At the r2SCAN level, the (100) facet of Cs2HgCdF6 (cesium mercury cadmium fluoride) in Fm-3m (different surface termination) shows a surface energy σ of 0.50 J m-2.
At the r2SCAN+rVV10 level, C32H20N4 in P-1 shows a C45 of -2.8 GPa, a C46 of 0.0 GPa and a C56 of 0.2 GPa.
According to r2SCAN, Gd2CoAl4Ge2 in I4/mmm has a bulk modulus B_0 of 97 GPa.
According to SCAN+rVV10, Heusler TiFe2Si has a calculated energy band gap of 0.92 eV. In experiments on TiFe2Si (full Heusler L2_1, Fm-3m), the band gap is 0.4 eV (film, 300 K, optical absorption).